Task: estimate the hybrid DFT (HSE06) result for GaAlNP (space group Pmn21).
Answer: calculated energy gap 0.51 eV

Experimentally, InSe (γ, R3m) has a band gap of 1.26 eV (single crystal, 300 K, direct).
Q: What does hybrid DFT (HSE06) give for InSe (space group Pnma)?
A: The calculated energy gap is 1.90 eV.

Experimentally, TiOCl (Pmmn) has an optical gap of 2.0 eV (at an unstated temperature, by optical spectroscopy).
Q: What does HSEsol give for titanium(III) oxide chloride (TiOCl) (space group Pmmn, #59)?
A: The calculated energy gap is 2.09 eV.

Q: What does DFT (r2SCAN) give for Hf$_{3}$Zr$_{3}$FeBi$_{2}$ (space group P-62m, #189)?
A: The calculated energy gap is 0.00 eV.

Q: What does hybrid DFT (HSE06) give for InAl$_{4}$P$_{4}$As (space group R3m, #160) (in the unit cell of GaAl$_{4}$P$_{4}$As)?
A: The calculated energy gap is 1.78 eV.

Task: estimate the N12 result for Mo3Rh5 (space group Amm2).
Answer: calculated energy gap 0.00 eV

Q: What does hybrid DFT (HSE06) give for RbK2GdV2O8 (space group P-3m1)?
A: The calculated energy gap is 4.95 eV.

Task: estimate the hybrid DFT (HSE06) result for Y$_{2}$Ge$_{3}$N$_{4}$ (space group P-42$_{1}$m, #113).
Answer: calculated energy gap 1.71 eV

Q: What does hybrid DFT (HSE06) give for K2BaFeO4 (space group I-4)?
A: The calculated energy gap is 3.08 eV.

Q: What does DFT (r2SCAN) give for KNaReH9 (space group Pnma)?
A: The calculated energy gap is 5.91 eV.

Task: estimate the hybrid DFT (HSE06) result for RuNiCuAl2 (space group I4mm).
Answer: calculated energy gap 0.00 eV

Task: estimate the DFT (LDA) result for the (11-20) surface plane of SrMg$_{2}$As$_{2}$ (space group P-3m1, #164) (17.6 Å thick film).
Answer: calculated energy gap 1.15 eV

Q: What does hybrid DFT (HSE06) give for Y$_{2}$Ru$_{2}$GeSi (space group P4mm, #99) (P = 4 GPa)?
A: The calculated energy gap is 0.00 eV.

Q: What does DFT-PBEsol give for CsK2BiF6 (space group R3) (at 3 GPa)?
A: The calculated energy gap is 4.84 eV.

Measurements on CaN2Sn (R-3m) find a band gap of 2.3 eV (UV-vis diffuse reflectance).
Task: estimate the hybrid DFT (HSE06) result for CaN2Sn (space group R-3m).
Answer: calculated energy gap 2.77 eV

Task: estimate the hybrid DFT (HSE06) result for Rh$_{3}$Sn (space group Pm-3m, #221) (in the unit cell of Ni$_{3}$Sn).
Answer: calculated energy gap 0.00 eV

Experimentally, MgSiO3 (enstatite, Pbca) has a band gap of 8.8 eV (300 K, normal-incidence specular reflectance).
Q: What does WC give for HP-clinoenstatite magnesium metasilicate?
A: The calculated energy gap is 4.70 eV.

Task: estimate the hybrid DFT (HSE06) result for Ba$_{6}$Hf$_{5}$S$_{16}$ (space group I4/mmm, #139).
Answer: calculated energy gap 1.34 eV

When unstrained HfO2 (phase not stated) is measured, the band gap is 5.65 eV (300 K).
Task: estimate the CAM-B3LYP result for HfO2 (space group Pca21) (-0.5% uniaxial strain along [100]).
Answer: calculated energy gap 9.26 eV

Q: What does r2SCAN+rVV10 give for Ge$_{3}$C$_{3}$Sb$_{2}$ (space group P-1, #2)?
A: The calculated energy gap is 0.00 eV.

Q: What does hybrid DFT (HSE06) give for Sc$_{2}$InPuO$_{8}$ (space group Cmmm, #65)?
A: The calculated energy gap is 2.58 eV.

Q: What does hybrid DFT (HSE06) give for Rb$_{2}$Ni$_{2}$CoS$_{4}$ (space group Fmmm, #69)?
A: The calculated energy gap is 2.19 eV.

Q: What does hybrid DFT (HSE06) give for K$_{2}$NaTaO$_{8}$ (space group I-42m, #121)?
A: The calculated energy gap is 5.29 eV.

Q: What does HISS give for SnGe2SiSe8 (space group P-4)?
A: The calculated energy gap is 3.10 eV.

Task: estimate the r2SCANh result for Cs4BaSr3Bi4 (space group I-42m) (+1.6% biaxial strain in the (001) plane).
Answer: calculated energy gap 1.39 eV

Task: estimate the DFT (r2SCAN) result for MgCu2WO6 (space group R3).
Answer: calculated energy gap 0.00 eV

Q: What does DFT (r2SCAN) give for Ce$_{2}$N$_{2}$S (space group P-3m1, #164)?
A: The calculated energy gap is 1.09 eV.

Q: What does GW (G0W0@PBE) give for manganese aluminum (MnAl) (space group Pm-3m, #221)?
A: The calculated energy gap is 0.00 eV.

Task: estimate the an optimally tuned hybrid with spin-orbit coupling result for GaSi$_{2}$P (space group R3m, #160).
Answer: calculated energy gap 1.50 eV

Measurements on TiSn2O4 (P42/mbc) find a band gap of 1.5 eV (powder, surface photovoltage spectroscopy).
Q: What does GW (G0W0@r2SCAN) give for TiSn$_{2}$O$_{4}$ (space group P4$_{2}$/mbc, #135)?
A: The calculated energy gap is 2.47 eV.

Task: estimate the DFT (r2SCAN) result for Rb2CsKAg4Se4 (space group C2/m) (on the lattice of Rb2CsKAg4Te4).
Answer: calculated energy gap 0.47 eV

Q: What does r2SCAN+U give for MgV$_{4}$O$_{10}$ (space group Pmm2, #25)?
A: The calculated energy gap is 0.32 eV.